Compound	Space group	Case	Functional	Formation enthalpy [eV atom⁻¹]	expt.
tetragonal ReIn2H5 (rhenium indium hydride)	I4mm	-	r²SCAN+rVV10	0.04	-
Ni6ZnSn	P-6m2	-	r2SCAN	-0.10	-
hexagonal VMoGaC (vanadium molybdenum gallium carbide)	P6_3mc	-	r2SCAN	-0.37	-
tetragonal intermetallic HfCu	P4/nmm	-	r2SCAN	-0.15	-
monoclinic C2H12Br4HgN2O	P2_1/m	-	r²SCAN+rVV10	-0.51	-
hexagonal intermetallic Zr5Pb3	P6_3/mcm	-	PBE	-0.25	formation enthalpy = -404.8 kJ/mol (high-temperature direct synthesis calorimetry)
trigonal intermetallic Zn2Ga4Al3	P3m1	-	r2SCAN	0.12	-
orthorhombic NiSe2O5	Pbcn	-	r²SCAN+U	-1.00	-
Ga0.967B0.033P	P6_3mc	randomly mixed alloy	r2SCAN	-0.50	-
γ-CuBr	-	-	RPBE	-0.23	formation enthalpy = -104.6 kJ/mol (sphalerite)
Mo3CoP4	Pm	-	r²SCAN+rVV10	-0.53	-
monoclinic CsK2NpCl6 (cesium potassium neptunium chloride)	P2_1/c	-	r²SCAN+U	-2.32	-